Simulation summary

Mg26LiSe26At (space group F-43m) by HSEsol → net spin moment 0.00 μB/atom
Mg7Au2 intermetallic (space group P-3m1) by r²SCAN → second-order elastic constant C11 98.8 GPa, second-order elastic constant C12 63.6 GPa, second-order elastic constant C13 23.0 GPa, second-order elastic constant C33 101 GPa, second-order elastic constant C44 18.8 GPa, second-order elastic constant C14 8.0 GPa
Y4Pd3Ge (space group Pmm2) by r²SCAN → shear modulus 26.9 GPa, E-modulus 73.3 GPa, Poisson ratio (ν) 0.36, crystal density 6.85 g cm⁻³, bulk modulus under hydrostatic loading 87.4 GPa, universal anisotropic index 0.60
iron nickel silicide (Fe3NiSi) (space group P2_13) by r²SCAN → E_form -0.25 eV per atom
FeRu3Al8 (space group Immm) by GGA-PBEsol (remark: doubtful: it relaxed to a cell whose proportions differ from the given one's by over 8%) → DOS near EF (about ±0.4 eV) 0.263 states/eV per atom, Voigt–Reuss–Hill shear modulus 122.4 GPa, polycrystalline Young's modulus (Hill) 297.3 GPa, maximum phonon frequency at Γ (simulation cell) 453.2 cm-1, energy of mixing ΔE_mix (reference states: RuAl2 and FeAl2, both in space group I4/mmm) 11.08 meV/atom, Poisson's ratio (Hill) 0.214
RhAg2SiSe5 (space group P2_1/m) by r²SCAN+rVV10 → E_form -0.33 eV per atom
scheelite-type WBaO4 (space group I4_1/a) by r²SCAN → slope of Eg(T) at T = 300 K -1.56 meV/K, zero-point motion correction to the bandgap -658 meV, ΔEg at 300 K relative to the static-lattice gap -958 meV, temperature-induced bandgap shift from 0 K to 300 K -300 meV, average electronic dielectric constant 3.30
CsAlO4Te (space group Pnma) by r²SCAN → K0 28 GPa
La2ZnSn2 intermetallic (space group C2/m) by r²SCAN → K0 54 GPa
BaAl4O7 (space group Pmn21), interstitial Ba by HSE (remark: further charges may be stable) → (2+/+) CTL above the VBM 5.12 eV, (2+/+) CTL below the CBM 0.94 eV
Ho2PoS2 (space group Immm) by HSE06+D3 (remark: 4f moments left out) → net spin moment 0.00 μB/atom
Zn4CdTe4S (space group Imm2), substitutional vanadium impurity at the zinc site, site 4d at 0 0.41 0.05 by r²SCAN+rVV10 with HSE06 band edges (remark: further charges may be stable) → luminescence band width at 300 K for capture of an electron by the defect with charge +1 0.28 eV
In4Se3(010) on a Ba2ZnN2(001) substrate by r²SCAN+rVV10 → interfacial work of separation 0.708 J/m2, d_min (film–substrate) 2.14 angstrom, interface dipole potential 2.50 eV
CrCuTeO6 (space group P4_2nm), at 300 K by r²SCAN → 50% thermal conductivity accumulation frequency at 100 nm grain size 116 cm-1, 90% thermal conductivity accumulation frequency at 100 nm grain size 237 cm-1
Sc3NiPt2Sn3 intermetallic (space group P-62m) by r²SCAN → wavelength of the reflectance dip 450 nm, reflectance at the dip minimum 47 %
GaS (space group R-3m) by r²SCAN+D4 (remark: without LO-TO splitting) → highest-frequency Γ mode without LO–TO splitting 366 cm-1 [observed: GaS (3R rhombohedral R-3m): highest zone-centre phonon 362 cm⁻¹ (film, Raman)]
SrCuMnSe3 (space group Cmcm) by r²SCAN → net spin moment 0.67 μB/atom
Ag3SbF8 (space group C222) by r²SCAN+rVV10 → conduction-band density-of-states effective mass 0.71 m_e, Nc at 300 K 1.5e+19 cm^-3, energy difference between the first and second conduction bands 1.46 eV, mh 6.6 m_e, mdh* 11 m_e, 300 K effective density of valence-band states NV 9.3e+20 cm^-3
barium cobalt tin oxide (BaCo2Sn2O7) (space group C2/m) by r²SCAN+U → root-mean-square displacement of tin atoms along a at 298 K 0.057 angstrom, rms displacement u_rms of Sn along [010] at T = 298 K 0.057 angstrom, rms displacement of Sn along c at 298 K 0.052 angstrom, root-mean-square displacement of oxygen atoms along a at 298 K 0.084 angstrom, rms displacement u_rms of O along [010] at T = 298 K 0.083 angstrom, rms displacement of O along c at 298 K 0.085 angstrom
yttrium vanadium oxide (Y2VO5) (space group C2/c) by r²SCAN+U → E_form -3.40 eV per atom
calcium platinum aluminum silicide (CaPt2AlSi) (space group P4/nmm), neutral platinum vacancy (4-fold site), 30-atom cell, from the pure elements by SOGGA (remark: doubtful: it includes the strain energy of another functional's geometry) → E_f 2.10 eV
AlB2-type HfB2 (space group P6/mmm) by vdW-DF3-opt2 → unit-cell parameter a 3.133 angstrom, c-axis lattice parameter 3.479 angstrom [observed: a = 3.139, c = 3.473 Å (AlB2 type)]
hP16-WB3(11-22) slab, 3 B termination above 2 W by r²SCAN → E_surf 2.96 J/m2
AlTi4C2Sb (space group P-6m2) by r²SCAN → E_form -0.76 eV per atom